Simulation summary

Within r2SCAN+U, orthorhombic Rb₂NaCoF₆ [Immm] is found to have a bulk-to-shear modulus ratio of 2.14, a longitudinal sound velocity of 4.38 km s⁻¹, a v_t of 2.35 km s⁻¹, a Debye-averaged speed of sound of 2.62 km s⁻¹, a Θ_D of 318 K and a minimum lattice thermal conductivity of 0.84 W/mK. Within r2SCAN+rVV10, a neutral Ni-on-Rh antisite in RhFeNi2O6 [R3] (40-atom cell, from the pure elements) (remark: doubtful: it includes the strain energy of another functional's geometry) is found to have an energy of formation of 0.08 eV. monoclinic Ag₄Hg₂Sn₂Se₇S [Pm] was studied in PBEsol, where its E_form equals -0.21 eV/atom. In the lab, BiSb3Te6 (alloy, R-3m) shows a band gap of 0.17 eV (FTIR absorption edge). BiSb3Te6 [R-3m] was studied in HSE06, where its theoretical direct band gap equals 0.52 eV, its theoretical band gap with SOC equals 0.10 eV and its theoretical E_g^dir (with SOC) equals 0.10 eV. hexagonal Zn₂TiON₂ [P6₃mc] was studied in HSE06, where its theoretical energy gap equals 3.55 eV. orthorhombic Pb₂CdPtO₆ [Cmmm] was studied in r2SCAN, where its DOS at the Fermi level (SOC included) equals 0.14 per eV per atom. Within r2SCAN, NbCoSn [F-43m] (at 600 K) is found to have an ω at 50% κ_ph accumulation (100 nm grains) of 111 cm-1 and an ω at 90% κ_ph accumulation (100 nm grains) of 201 cm-1. Within HSEsol, tetragonal Li₂GaAlO₄ [I4̄] is found to have a lowest optical phonon frequency at Γ (imaginary shown as negative) of 260.6 cm-1.